PBEsol predicts that ZrSn2O6 [P-31m] has a min. optical phonon freq. at Γ (imag. as negative) of 99.92 cm-1, an average ε_∞ of 4.751, an average linear thermal expansion coefficient at 300 K of 4.396 ×10⁻⁶ K⁻¹, a mode-averaged Grüneisen parameter at T = 300 K of 0.951, an isobaric heat capacity C_p at T = 300 K of 173.16 J/(mol K) and a 298.15 K entropy of 163.98 J/(mol K).
In experiments on Bi2O2Se (I4/mmm), the linear thermal expansion coefficient is 28.2 10⁻⁶/K (along c, 298 to 398 K, X-ray diffraction). PBEsol predicts that Bi₂O₂Se (bismuth oxyselenide) [I4/mmm, tetragonal] has a min. optical phonon freq. at Γ (imag. as negative) of 54.73 cm-1, an average linear thermal expansion coefficient at 300 K of 16.54 ×10⁻⁶ K⁻¹, a CTE perpendicular to c at 300 K of 14.84 ×10⁻⁶ K⁻¹, a linear thermal expansion coefficient parallel to the c axis at 300 K of 19.93 ×10⁻⁶ K⁻¹, a mode-averaged Grüneisen parameter at T = 300 K of 2.086 and an isobaric heat capacity C_p at T = 300 K of 115.70 J/(mol K).
PET-OMAD-S (machine-learned potential) gives Nb2RuMo [Pmmm] a min. optical phonon freq. at Γ (imag. as negative) of 108.5 cm-1, an average linear thermal expansion coefficient at 300 K of 6.850 ×10⁻⁶ K⁻¹, a mode-averaged Grüneisen parameter at T = 300 K of 1.816, an isobaric heat capacity C_p at T = 300 K of 95.36 J/(mol K) and a 298.15 K entropy of 128.60 J/(mol K).
When CuGaSe2 (chalcopyrite, I-42d) is measured, the linear thermal expansion coefficient is 5 10⁻⁶/K (along c). PET-OMAD-S (machine-learned potential) gives CuGaSe2 [P-4m2] a min. optical phonon freq. at Γ (imag. as negative) of 65.87 cm-1, an average linear thermal expansion coefficient at 300 K of 7.525 ×10⁻⁶ K⁻¹, a mode-averaged Grüneisen parameter at T = 300 K of 0.829, an isobaric heat capacity C_p at T = 300 K of 95.16 J/(mol K) and a 298.15 K entropy of 146.88 J/(mol K).
PBEsol gives CaAgSb [P63mc] a min. optical phonon freq. at Γ (imag. as negative) of 72.96 cm-1, an average linear thermal expansion coefficient at 300 K of 18.97 ×10⁻⁶ K⁻¹, a CTE perpendicular to c at 300 K of 11.12 ×10⁻⁶ K⁻¹, a linear thermal expansion coefficient parallel to the c axis at 300 K of 34.67 ×10⁻⁶ K⁻¹, a mode-averaged Grüneisen parameter at T = 300 K of 1.925 and an isobaric heat capacity C_p at T = 300 K of 74.82 J/(mol K).
PBEsol gives elpasolite Cs₂KAlF₆ a min. optical phonon freq. at Γ (imag. as negative) of 68.36 cm-1, an average linear thermal expansion coefficient at 300 K of 27.13 ×10⁻⁶ K⁻¹, a mode-averaged Grüneisen parameter at T = 300 K of 1.591, an isobaric heat capacity C_p at T = 300 K of 226.3 J/(mol K) and a 298.15 K entropy of 308.7 J/(mol K).
PBEsol predicts that ordered In₀.₅Al₀.₅N [Pmm2, orthorhombic] has a min. optical phonon freq. at Γ (imag. as negative) of 79.19 cm-1, an average linear thermal expansion coefficient at 300 K of 3.142 ×10⁻⁶ K⁻¹, a mode-averaged Grüneisen parameter at T = 300 K of 0.682, an isobaric heat capacity C_p at T = 300 K of 35.38 J/(mol K) and a 298.15 K entropy of 34.72 J/(mol K).
PET-OMAD-S (machine-learned potential) gives ordered BaS₀.₅Se₀.₅ [R3̄m, rhombohedral] a min. optical phonon freq. at Γ (imag. as negative) of 71.13 cm-1, an average linear thermal expansion coefficient at 300 K of 15.25 ×10⁻⁶ K⁻¹, a CTE perpendicular to c at 300 K of 12.39 ×10⁻⁶ K⁻¹, a linear thermal expansion coefficient parallel to the c axis at 300 K of 20.99 ×10⁻⁶ K⁻¹, a mode-averaged Grüneisen parameter at T = 300 K of 1.554 and an isobaric heat capacity C_p at T = 300 K of 49.64 J/(mol K).
r²SCAN gives InNbO4 [Cmcm] a min. optical phonon freq. at Γ (imag. as negative) of 111.4 cm-1, an average linear thermal expansion coefficient at 300 K of 4.739 ×10⁻⁶ K⁻¹, a mode-averaged Grüneisen parameter at T = 300 K of 0.461, an isobaric heat capacity C_p at T = 300 K of 114.06 J/(mol K) and a 298.15 K entropy of 123.54 J/(mol K).
PBEsol gives Ga₃PAsSb [Cm, monoclinic] a min. optical phonon freq. at Γ (imag. as negative) of 62.11 cm-1, an average linear thermal expansion coefficient at 300 K of 5.593 ×10⁻⁶ K⁻¹, a mode-averaged Grüneisen parameter at T = 300 K of 0.686, an isobaric heat capacity C_p at T = 300 K of 138.66 J/(mol K) and a 298.15 K entropy of 198.90 J/(mol K).
PBEsol predicts that SnSi9 [I-4] has a min. optical phonon freq. at Γ (imag. as negative) of 120.1 cm-1, an average linear thermal expansion coefficient at 300 K of 2.466 ×10⁻⁶ K⁻¹, a mode-averaged Grüneisen parameter at T = 300 K of 0.398, an isobaric heat capacity C_p at T = 300 K of 205.2 J/(mol K) and a 298.15 K entropy of 219.1 J/(mol K).
r²SCAN predicts that Ta2WTi [F-43m] has a min. optical phonon freq. at Γ (imag. as negative) of 109.7 cm-1, an average linear thermal expansion coefficient at 300 K of 7.027 ×10⁻⁶ K⁻¹, a mode-averaged Grüneisen parameter at T = 300 K of 1.762, an isobaric heat capacity C_p at T = 300 K of 100.60 J/(mol K) and a 298.15 K entropy of 155.00 J/(mol K).
PBEsol predicts that BaLaAuTe3 [Cmcm] has a min. optical phonon freq. at Γ (imag. as negative) of 24.19 cm-1, an average linear thermal expansion coefficient at 300 K of 17.62 ×10⁻⁶ K⁻¹, a mode-averaged Grüneisen parameter at T = 300 K of 1.578, an isobaric heat capacity C_p at T = 300 K of 150.78 J/(mol K) and a 298.15 K entropy of 300.36 J/(mol K).
r²SCAN gives Ti₂MoNi [Fm3̄m, cubic] a min. optical phonon freq. at Γ (imag. as negative) of 208.7 cm-1, an average linear thermal expansion coefficient at 300 K of 7.823 ×10⁻⁶ K⁻¹, a mode-averaged Grüneisen parameter at T = 300 K of 1.556, an isobaric heat capacity C_p at T = 300 K of 94.28 J/(mol K) and a 298.15 K entropy of 110.60 J/(mol K).
r²SCAN predicts that In₃NP₂ [Imm2, orthorhombic] has a min. optical phonon freq. at Γ (imag. as negative) of 70.52 cm-1, an average linear thermal expansion coefficient at 300 K of 4.873 ×10⁻⁶ K⁻¹, a mode-averaged Grüneisen parameter at T = 300 K of 0.742, an isobaric heat capacity C_p at T = 300 K of 130.92 J/(mol K) and a 298.15 K entropy of 173.94 J/(mol K).
r²SCAN predicts that cubic magnesium dioxide (MgO2) has a min. optical phonon freq. at Γ (imag. as negative) of 228.0 cm-1, an average linear thermal expansion coefficient at 300 K of 8.068 ×10⁻⁶ K⁻¹, a mode-averaged Grüneisen parameter at T = 300 K of 1.131, an isobaric heat capacity C_p at T = 300 K of 53.52 J/(mol K) and a 298.15 K entropy of 40.89 J/(mol K).
PBEsol gives PbSi₄C₅ [I4̄, tetragonal] a min. optical phonon freq. at Γ (imag. as negative) of 183.9 cm-1, an average ε_∞ of 8.633, an average linear thermal expansion coefficient at 300 K of 2.909 ×10⁻⁶ K⁻¹, a mode-averaged Grüneisen parameter at T = 300 K of 0.784, an isobaric heat capacity C_p at T = 300 K of 150.3 J/(mol K) and a 298.15 K entropy of 117.0 J/(mol K).
r²SCAN predicts that GaAl5P3As3 [Pmm2] has a min. optical phonon freq. at Γ (imag. as negative) of 79.96 cm-1, an average linear thermal expansion coefficient at 300 K of 3.895 ×10⁻⁶ K⁻¹, a mode-averaged Grüneisen parameter at T = 300 K of 0.590, an isobaric heat capacity C_p at T = 300 K of 257.5 J/(mol K) and a 298.15 K entropy of 294.6 J/(mol K).
PET-OMAD-S (machine-learned potential) predicts that Zr₄BN₃ [Pm3̄m, cubic] has a min. optical phonon freq. at Γ (imag. as negative) of 189.5 cm-1, an average linear thermal expansion coefficient at 300 K of 6.821 ×10⁻⁶ K⁻¹, a mode-averaged Grüneisen parameter at T = 300 K of 1.692, an isobaric heat capacity C_p at T = 300 K of 156.48 J/(mol K) and a 298.15 K entropy of 145.44 J/(mol K).
Measurements on MgSO4 (Cmcm) find a linear thermal expansion coefficient of 12.5 10⁻⁶/K (300 K, neutron powder diffraction). Measurements on MgSO4 (orthorhombic) find a standard entropy of 91.6 J/(mol K) (298 K). Measurements on MgSO4 (phase not stated) find a heat capacity of 96.5 J/(mol K) (298 K). PBEsol predicts that MgSO₄ (anhydrous magnesium sulfate) [Pmn2₁, orthorhombic] has a min. optical phonon freq. at Γ (imag. as negative) of 161.3 cm-1, an average linear thermal expansion coefficient at 300 K of 11.54 ×10⁻⁶ K⁻¹, a mode-averaged Grüneisen parameter at T = 300 K of 1.083, an isobaric heat capacity C_p at T = 300 K of 97.98 J/(mol K) and a 298.15 K entropy of 91.26 J/(mol K).
r²SCAN gives ordered In₀.₅Al₀.₅P₀.₅As₀.₅ [P222₁, orthorhombic] a min. optical phonon freq. at Γ (imag. as negative) of 62.84 cm-1, an average linear thermal expansion coefficient at 300 K of 4.194 ×10⁻⁶ K⁻¹, a mode-averaged Grüneisen parameter at T = 300 K of 0.599, an isobaric heat capacity C_p at T = 300 K of 44.62 J/(mol K) and a 298.15 K entropy of 58.40 J/(mol K).
r²SCAN predicts that Sc4YN5 [Immm] has a min. optical phonon freq. at Γ (imag. as negative) of 153.8 cm-1, an average linear thermal expansion coefficient at 300 K of 8.181 ×10⁻⁶ K⁻¹, a mode-averaged Grüneisen parameter at T = 300 K of 1.857, an isobaric heat capacity C_p at T = 300 K of 196.3 J/(mol K) and a 298.15 K entropy of 169.2 J/(mol K).
r²SCAN predicts that CdAlPS [R3m] has a min. optical phonon freq. at Γ (imag. as negative) of 71.71 cm-1, an average linear thermal expansion coefficient at 300 K of 4.471 ×10⁻⁶ K⁻¹, a mode-averaged Grüneisen parameter at T = 300 K of 0.626, an isobaric heat capacity C_p at T = 300 K of 87.48 J/(mol K) and a 298.15 K entropy of 110.12 J/(mol K).
PET-OMAD-S (machine-learned potential) predicts that Mo₆PtCu [Pm3̄, cubic] has a min. optical phonon freq. at Γ (imag. as negative) of 103.5 cm-1, an average linear thermal expansion coefficient at 300 K of 7.016 ×10⁻⁶ K⁻¹, a mode-averaged Grüneisen parameter at T = 300 K of 1.999, an isobaric heat capacity C_p at T = 300 K of 190.24 J/(mol K) and a 298.15 K entropy of 254.56 J/(mol K).
PBEsol predicts that AgZr2Al [P4/mmm] has a min. optical phonon freq. at Γ (imag. as negative) of 114.5 cm-1, an average linear thermal expansion coefficient at 300 K of 10.29 ×10⁻⁶ K⁻¹, a mode-averaged Grüneisen parameter at T = 300 K of 1.653, an isobaric heat capacity C_p at T = 300 K of 97.44 J/(mol K) and a 298.15 K entropy of 136.52 J/(mol K).
r²SCAN predicts that Bi2Pd [Fm-3m] has a min. optical phonon freq. at Γ (imag. as negative) of 87.19 cm-1, an average linear thermal expansion coefficient at 300 K of 14.33 ×10⁻⁶ K⁻¹, a mode-averaged Grüneisen parameter at T = 300 K of 2.255, an isobaric heat capacity C_p at T = 300 K of 76.68 J/(mol K) and a 298.15 K entropy of 148.65 J/(mol K).
PBEsol gives VNO [P2₁/c, monoclinic] a min. optical phonon freq. at Γ (imag. as negative) of 190.4 cm-1, an average linear thermal expansion coefficient at 300 K of 5.978 ×10⁻⁶ K⁻¹, a mode-averaged Grüneisen parameter at T = 300 K of 1.421, an isobaric heat capacity C_p at T = 300 K of 51.81 J/(mol K) and a 298.15 K entropy of 38.07 J/(mol K).
PET-OMAD-S (machine-learned potential) predicts that AgCu₂Al [P6̄m2, hexagonal] has a min. optical phonon freq. at Γ (imag. as negative) of 76.30 cm-1, an average linear thermal expansion coefficient at 300 K of 17.10 ×10⁻⁶ K⁻¹, a CTE perpendicular to c at 300 K of 15.46 ×10⁻⁶ K⁻¹, a linear thermal expansion coefficient parallel to the c axis at 300 K of 20.37 ×10⁻⁶ K⁻¹, a mode-averaged Grüneisen parameter at T = 300 K of 2.206 and an isobaric heat capacity C_p at T = 300 K of 96.84 J/(mol K).
PET-OMAD-S (machine-learned potential) predicts that AlB3N4 [P-43m] has a min. optical phonon freq. at Γ (imag. as negative) of 450.3 cm-1, an average linear thermal expansion coefficient at 300 K of 2.734 ×10⁻⁶ K⁻¹, a mode-averaged Grüneisen parameter at T = 300 K of 0.937, an isobaric heat capacity C_p at T = 300 K of 89.60 J/(mol K) and a 298.15 K entropy of 45.760 J/(mol K).
PBEsol predicts that InAl5Sb6 [R3] has a min. optical phonon freq. at Γ (imag. as negative) of 40.30 cm-1, an average linear thermal expansion coefficient at 300 K of 3.488 ×10⁻⁶ K⁻¹, a mode-averaged Grüneisen parameter at T = 300 K of 0.425, an isobaric heat capacity C_p at T = 300 K of 276.7 J/(mol K) and a 298.15 K entropy of 423.1 J/(mol K).
PET-OMAD-S (machine-learned potential) gives MgAg₂SiS₄ [P4̄2m, tetragonal] a min. optical phonon freq. at Γ (imag. as negative) of 42.10 cm-1, an average linear thermal expansion coefficient at 300 K of 6.072 ×10⁻⁶ K⁻¹, a mode-averaged Grüneisen parameter at T = 300 K of 0.671, an isobaric heat capacity C_p at T = 300 K of 177.28 J/(mol K) and a 298.15 K entropy of 255.12 J/(mol K).
r²SCAN gives Ba₂ScTiO₆ [Fm3̄m, cubic] a min. optical phonon freq. at Γ (imag. as negative) of 120.2 cm-1, an average linear thermal expansion coefficient at 300 K of 9.383 ×10⁻⁶ K⁻¹, a mode-averaged Grüneisen parameter at T = 300 K of 1.647, an isobaric heat capacity C_p at T = 300 K of 216.8 J/(mol K) and a 298.15 K entropy of 235.1 J/(mol K).